| Formula | Space group | Case | Method | Average volume per atom [Å3/atom] | experiment |
|---|---|---|---|---|---|
| CuRb2Cl4 | Cmce, No. 64 | - | r2SCAN | 28.6 | volume = 28.70 Å³/atom (diffraction) |
| FeTlCs2F6 | Fm-3m, No. 225 | - | r2SCAN | 19.6 | - |
| Cr2SiB2 | Pmmn | no spin | r2SCAN | 8.9 | - |
| In37Cd2Rh5 | P422, No. 89 | - | r2SCAN | 24.7 | - |